Simulation summary

Formula, Symmetry, System, Method, Remark, Result, experimental value
LaCu6, P21/c, -, r²SCAN, -, plasma frequency 3.10 eV; rms Fermi velocity 3.52 ×10⁵ m/s; resistivity times mean free path 20.0 ×10⁻¹⁶ Ω m²; lowest plasma frequency 2.66 eV; highest plasma frequency 3.52 eV; resistivity times mean free path along best axis 16.1 ×10⁻¹⁶ Ω m², -
Ba3CaAu, Pm-3m, -, r²SCAN, -, field gradient Vzz (Ba) -6.77 ×10²¹ V/m²; field gradient's asymmetry (Ba) 0.00; quadrupole coupling size (Ba) 38.6 MHz; highest NQR line (Ba) 19.3 MHz; field gradient Vzz (Ca) 0.00 ×10²¹ V/m²; field gradient Vzz (Au) 0.00 ×10²¹ V/m², -
CdCl6Sn2, No. 12, -, r2SCAN+rVV10, -, energy above hull 3 meV/atom; cohesive energy 3.08 eV/atom; density 4.13 g/cm³; formation energy with spin-orbit coupling -1.277 eV/atom, -
Cs2F5Mo, No. 123, -, HSE06, -, magnetic moment 0.00 μB per atom, -
NbWMo, C2/m, -, r²SCAN, -, unscreened plasma energy of free electrons 7.27 eV; least unscreened plasma energy over polarisations 7.16 eV; lowest plasmon 10.72 eV; plasmonic quality −ε1/ε2 at 633 nm 0.10; sunlight absorbed by an opaque piece 34 %; daylight through a 10 nm film 17 %, -
MgRh3Zn2, P4/mmm, -, r²SCAN, -, absorption of a small sphere in water (400 to 700 nm) 22 μm²/μm³; absorption of a small sphere in water (700 to 1350 nm) 6.3 μm²/μm³, -
GaKSe3, No. 1, -, r2SCAN+rVV10, -, electron mass (at 12° from b) 0.85 m_e; electron mass (at 24° from c) 1.3 m_e; electron mass (at 12° from the normal to the bc plane) 1.8 m_e, -
ordered AlSb0.75As0.25, No. 215, "hydrogen at an interstitial site, at the chemical potential limit most favorable to the defect", r2SCAN+rVV10 with HSE06 band edges, -, formation energy with Fermi level in mid gap 1.75 eV, -
AlAu6Ba2Mg, No. 166, -, r²SCAN, -, plasma frequency 3.95 eV; rms Fermi velocity 6.18 ×10⁵ m/s; resistivity times mean free path 21.2 ×10⁻¹⁶ Ω m²; lowest plasma frequency 2.31 eV; highest plasma frequency 4.56 eV; resistivity times mean free path along best axis 16.3 ×10⁻¹⁶ Ω m², -
I3Mo, No. 59, "substitutional selenium on the iodine site (site 2 of 4), 1 out of 24", HSE06, -, calculated widest gap near the Fermi level 1.451 eV; calculated gap between filled and empty levels 1.451 eV; net spin moment of the cell 1 μB, -
CaPtSb, No. 62, -, r²SCAN, -, "rms displacement at 298 K (Sb, a) 0.090 Å; rms displacement at 298 K (Sb, b) 0.075 Å; rms displacement at 298 K (Sb, c) 0.077 Å", -
AsCd2P3Sn2, No. 5, -, perturbation theory (r2SCAN), -, "electronic permittivity, as AMSET was given it 11.4", -
ZnS, -, "Ta migration by the interstitial mechanism, zinc-blende, charge +2, unpaired electrons: 3", RPA+ on HSE06's orbitals, "If the spin changes on the way, to 1 unpaired electrons, the barrier in r2SCAN could be as low as 1.21 eV; If the spin changes on the way, to 1 unpaired electrons, the barrier in HSE06 could be as low as 1.48 eV; this method missed its lab check", migration barrier (in all three dimensions) 1.68 eV, -
(NH4)2SO3·H2O, No. 14, -, r2SCAN+rVV10, -, mean Bader charge (N) -1.24 e; mean Bader charge (H) 0.53 e; mean Bader charge (S) 2.59 e; mean Bader charge (O) -1.36 e, -
B2Mg2Rh5Sn, No. 127, -, r²SCAN, -, plasma frequency 2.73 eV; rms Fermi velocity 4.28 ×10⁵ m/s; resistivity times mean free path 31.8 ×10⁻¹⁶ Ω m²; lowest plasma frequency 2.45 eV; highest plasma frequency 3.20 eV; resistivity times mean free path along best axis 23.6 ×10⁻¹⁶ Ω m², -
amorphous Zn0.66Zr0.26Sn0.08O1.34, -, -, r²SCAN, a learned potential made the glass, static dielectric constant 15.111, -
WSi2(110) [I4/mmm]/Bi2Te3(0001) [R-3m] interface, -, -, r2SCAN+rVV10, -, shortest distance across 2.76 Å, -
RhSc2, No. 70, -, r²SCAN, -, field gradient Vzz (Rh) -16.3 ×10²¹ V/m²; field gradient's asymmetry (Rh) 0.18, -
Sr3Ge2N2, P21/m, -, r²SCAN, -, permittivity at 633 nm (ε1) 9.1; permittivity at 633 nm (ε2) 2.5, -
CoO7P2Zn, No. 14, -, r2SCAN+U, -, calculated least direct gap 3.75 eV, -
Pu2BrF4, R-3m, -, r2SCAN+U, -, magnetic moment 1.57 μB per atom, -
F4GeZn, No. 9, -, r²SCAN, -, density 4.60 g/cm³; energy above competing phases 93 meV/atom; cohesive energy 3.80 eV/atom, -
AlAs(110) [F-43m]/ZnCN2(110) [I-42d], -, -, r2SCAN+rVV10 with HSE06 band edges, -, valence offset (film less substrate) 1.80 eV; conduction offset (film less substrate) -1.14 eV, -
filled beta-cristobalite-type CsN2Ta, -, -, HSE06, -, calculated band gap 3.14 eV, "band gap = 2.2 eV (powder, diffuse reflectance)"